DFT results

| compound | space group | case | experiment | functional | remark | result |
|---|---|---|---|---|---|---|
| YNi2In | R-3m | (11-20) surface, 8.8 Å film | - | DFT-r2SCAN | - | avg. NN distance r_NN 2.603 angstrom; extent of the slab's atomic coordinates along the surface normal 6.897 angstrom; separation of the closest pair of atoms 2.541 angstrom |
| RbAu(SeO4)2 | P-1 | - | - | DFT-r2SCAN | - | E_f -0.78 eV/atom |
| InSbO3 | R3m | - | - | PET-OMat-S (machine-learned potential) | - | cell volume per atom 16.5 Å3/atom |
| Zn8NbTi3 | P3m1, no. 156 | aluminum incorporated on the zinc sublattice (site 1 of 4), on 1 of 24 sublattice sites | - | DFT-r2SCAN | - | unit-cell parameter a 5.035 angstrom; unit-cell edge length c 8.082 angstrom; mean distance between the dopant and its 6 nearest neighbours 2.547 angstrom; lattice volume change on a per-atom basis 0.230 % |
| Os2AgB3 | P-3m1 | - | - | Meep, on r²SCAN+rVV10 | - | dense-line contrast of the mask 97.1 %; mask's best-focus shift between two pitches 5.4 nm |
| Al2Mn3MoGe2 | P-4m2, no. 115 | - | - | DFT-r2SCAN | - | net magnetization 0.28 Bohr magnetons per atom |
| Ba2ZnSb2(011) covered by Bi2Se3O10(100) | - | - | - | r²SCAN+rVV10 | - | W_sep 0.877 J m-2; shortest distance across the interface 2.05 angstrom; interface dipole Δ 2.21 eV |
| CaI2(0001)/Sr3P4(010) heterostructure | - | - | - | r²SCAN+rVV10 with HSE06 band edges | - | valence-band offset (CaI2 minus Sr3P4) -3.09 eV; conduction-band offset (CaI2 minus Sr3P4) -0.31 eV |
| NaVSi2O6 | C2/c | (110) surface, ending in O over VO, from the bulk band edges | - | DFT-HSE06 | - | surface electron affinity (EA) 3.22 eV |
| KFr3Po2 | P-4m2, no. 115 | - | - | r²SCAN+rVV10 | - | energy above the convex hull 68 meV atom⁻¹; density ρ 5.13 g/cm^3; spin-orbit-corrected formation energy per atom -0.966 eV/atom |
| EuKPSe4 | P21/m, no. 11 | - | - | B3LYP | - | E_f -1.13 eV/atom |
| NaAgH2S2 | Pm | - | - | PBE0 | - | calculated direct band gap 3.533 eV |
| Bi2Mg2Ca(0001) | P-3m1, no. 164 | Mg termination above Bi | - | r²SCAN+rVV10 | - | outward relaxation of surface Mg atoms relative to the slab center -0.25 angstrom |
| KAsH2 | Pmmn | - | - | DFT-r2SCAN | - | CBM effective mass 0.47 m_e |
| PuScF6 | Fm-3m, no. 225 | - | - | DFT-HSE06 | - | calculated bandgap energy 4.00 eV |
| MgAg2SiSe4 | I-4 | on the lattice of MgAg2SiS4 | - | DD-RSH-CAM | - | calculated bandgap energy 3.14 eV |
| Cd2Sb2O7 | C2/m | - | - | DFT-r2SCAN | - | lowest optical phonon frequency at Γ (imaginary shown as negative) 72.20 1/cm; ε_∞ (isotropic average) 3.732; mean long-wavelength refractive index 1.932 |
| Sr3NiNb2O9 | P-3m1 | - | - | DFT-HSE06 | - | calculated min. direct gap 4.28 eV |
| RhLiCs2F6 | Fm-3m, no. 225 | - | - | MS2 | doubtful | m_h* (harmonic average over directions) 9.221 m_e |
| barium cadmium tantalate (Ba3CdTa2O9) | P-3m1, no. 164 | vacant cadmium site | - | r²SCAN with HSE06 band edges | further charges may be stable | N_unpaired (q = +4) 0.00; N_unpaired (q = -2) 0.00 |
| ordered Ba0.5Sr0.5As | P-62m, no. 189 | temp. 300 K | - | r²SCAN+rVV10 | - | lattice thermal conductivity (κ_l) along [100] 3.0 W/(m·K); κ_L,b 3.0 W/(m·K); lattice part of the thermal conductivity along c 3.2 W/(m·K) |
| SnAuSr | Pnma, no. 62 | - | - | DFT-r2SCAN | - | K_0 56 GPa |
| NdOCl(001) covered by TiSb2(110) | - | - | - | r²SCAN+rVV10 | - | shortest distance across the interface 2.51 angstrom; interface dipole Δ 0.84 eV |
| AlPt2MgLa | I-4m2, no. 119 | - | - | DFT-r2SCAN | - | Mg–Pt nearest-neighbor distance 2.60 angstrom; Pt–Al nearest-neighbor distance 2.60 angstrom; La–Pt nearest-neighbor distance 3.24 angstrom |
| Cu2BaSe2 | Pnma, no. 62 | - | thermal conductivity = 1.06 W/(m K) (polycrystal, 97% dense, 303 K, laser flash) | Boltzmann equation in r²SCAN+rVV10 | - | proportion of κ_L due to wave-like phonon tunnelling at 300 K (Boltzmann equation, r2SCAN) 22.77 %; κ_ph anisotropy ratio (max/min, 300 K, r2SCAN-BTE) 1.35; minimum principal component of κ_ph(300 K) from the BTE at the r²SCAN level 0.75 W/(m·K); r2SCAN BTE mode-averaged phonon linewidth normalized by frequency at 300 K 6.69 %; κ_l,avg (300 K, phonon BTE, r2SCAN) 0.87 W/(m·K) |
| Ga7Ge2 | P-1, no. 2 | - | - | DFT-r2SCAN | - | E_f 0.02 eV/atom |
| Sc2PN | P4/mmm, no. 123 | at 4.5 GPa | - | optB88-vdW | - | lowest optical phonon frequency at Γ (imaginary shown as negative) -137.8 1/cm |
| C16H15NOS | Cc, no. 9 | - | - | r²SCAN+rVV10 | - | calculated min. direct gap 3.83 eV |
| lanthanum zirconate (La2Zr2O7) | C2/m, no. 12 | native zirconium interstitial, growth conditions giving the lowest defect formation energy | - | r²SCAN with HSE06 band edges | further charges may be stable | defect formation energy at mid-gap -1.45 eV |
| ordered Mg0.25Hg0.5Zn0.25Te | Pmm2, no. 25 | -2% [001] uniaxial strain | - | TASK | - | calculated direct band gap 1.351 eV |
| SnNi6Ta | P4/mmm, no. 123 | - | - | HISS | - | lowest optical phonon frequency at Γ (imaginary shown as negative) 118.1 1/cm |
| Pd5MnS(101) | P4/mmm, no. 123 | half a layer of Pd termination above Pd and Pd | - | DFT-r2SCAN | - | Mn magnetic moment (topmost sites, within atomic spheres) 4.27 μB |